Calculated properties

When a C dopant on an O site (C_{O}) in kieserite (MgSO₄·H₂O) (Wyckoff site 8f, x = 0.03, y = 0.3, z = 0.1, optimal growth conditions for forming this defect) is calculated with r2SCAN with HSE06 band edges, the E_f(q = +1, EF = E_VBM) is 2.27 eV, the E_f(q = 0, EF = E_VBM) is 5.20 eV, the E_f(q = -1, EF = E_VBM) is 8.96 eV and the E_f(q = -2, EF = E_VBM) is 14.41 eV.
When the (100) surface plane of YFeGe (space group No. 139) (4.0 Å thin film) is calculated with PBEsol, the calculated band gap Eg is 0.00 eV.
When Pu₂Br₅ (space group No. 11) is calculated with r2SCAN+rVV10, the ħω_p is 0.41 eV, the √⟨v_F²⟩ is 0.47 ×10⁵ m/s, the product of electrical resistivity ρ and carrier mean free path λ is 160 ×10⁻¹⁶ Ω m², the lowest Drude plasma frequency is 0.10 eV, the maximum plasma energy ħω_p is 0.61 eV and the product of bulk resistivity and mean free path (ρ0λ) along the optimal axis is 80.6 ×10⁻¹⁶ Ω m².
When Mg₂NiAg (space group No. 225) is calculated with r2SCAN, the elastic stiffness constant C44 is 59.16 GPa, the polycrystalline Poisson's ratio ν (Hill average) is 0.322, the longitudinal sound velocity vl (polycrystalline) is 4.745 km s⁻¹, the vt (polycrystal) is 2.430 km s⁻¹ and the Debye temperature (elastic) is 322.5 K.
When the cubic Cu₃TaS₄(100)/tetragonal BaTiO₃(100) interface is calculated with r2SCAN+rVV10 with HSE06 band edges, the valence band offset (Cu₃TaS₄ relative to BaTiO₃) is 1.12 eV and the conduction band offset (Cu₃TaS₄ relative to BaTiO₃) is 0.686 eV.
We ran r2SCAN+U on Mg₂NiTa₂O₈ (space group No. 15) and found that its rms vibrational amplitude of magnesium along a single axis at T = 298 K is 0.075 Å, its rms vibrational amplitude of nickel along a single axis at T = 298 K is 0.069 Å, its rms vibrational amplitude of tantalum along a single axis at T = 298 K is 0.059 Å and its rms vibrational amplitude of oxygen along a single axis at T = 298 K is 0.075 Å.
We ran HSE06 + SOC on holes in ZnAlPSe (space group R3m) and found that its thermoelectric power at 600 K and a carrier density of 1e+18 cm⁻³ is 632 uV/K, its thermoelectric power at 600 K and a carrier density of 1e+19 cm⁻³ is 435 uV/K, its thermoelectric power at 600 K and a carrier density of 1e+20 cm⁻³ is 249 uV/K and its thermoelectric power at 600 K and a carrier density of 1e+21 cm⁻³ is 108 uV/K.
We ran Boltzmann transport at a constant relaxation time (r2SCAN's bands fitted to HSE06's, with spin-orbit coupling) on LiCuO (space group No. 139) (temperature: 600, bands: hse06, doping: 21) and found that its CRTA Seebeck coefficient α at an n-type doping level of 10²¹ cm⁻³ and 600 K is -59 uV/K, its inertial (conductivity) effective mass at 10²¹ electrons/cm³ and 600 K is 0.78 m₀, its complexity factor Nv*K* for n-type doping of 10²¹ carriers/cm³ at 600 K is 1.5, its n-type PF_max (600 K, τ = 10 fs) is 17.3 μW/(cm K²), its n-type PF_max (best axis, 600 K, τ = 10 fs) is 18.9 μW/(cm K²) and its ratio of the maximum n-type power factor along the best axis to the worst-axis power factor at the same carrier concentration and 600 K is 1.1.
When NaHgI₃ (space group No. 12) is calculated with PBEsol, the Debye temperature (elastic) is 76.99 K.
We ran r2SCAN+rVV10 shifted to the HSE06 gap on Cs2Na2ZnAs2 (space group R-3m) and found that its calculated optical absorption onset relative to Eg is 0.70 eV, its optical absorption edge at 10 μm⁻¹ (direct transitions only) is 2.44 eV, its α at 589 nm (direct transitions only) is 3.2 per μm and its ideal solar cell efficiency η (thickness L = 0.5 μm, direct absorption) is 16.3 %.
When unstrained VPt3 (phase not stated) is measured, the ordered moment is 1 μB (for V, 1.7 K, atomically ordered). We ran BEEF-vdW on D022 VPt₃ (space group No. 139) ((100) biaxial strain, ε = +1%) and found that its density of electronic states g(E) within roughly 0.2 eV on either side of the Fermi level is 0.922 states/eV per atom, its avg. Fermi velocity vF is 3.158 10⁵ m/s, its spin polarization around the Fermi energy is 36.34 %, its largest local spin magnetic moment μ_spin is 0.848 μ_B, its ΔE vs. the undeformed cell is 2.325 meV atom⁻¹ and its average in-plane stress (tensile positive) is 2.621 GPa.
In the lab, Fe2WO6 (Pbcn) shows a volume of 10.59 Å³/atom (diffraction). When γ-Fe₂WO₆ is calculated with r2SCAN+U, the volume per atom is 10.6 Å³/atom.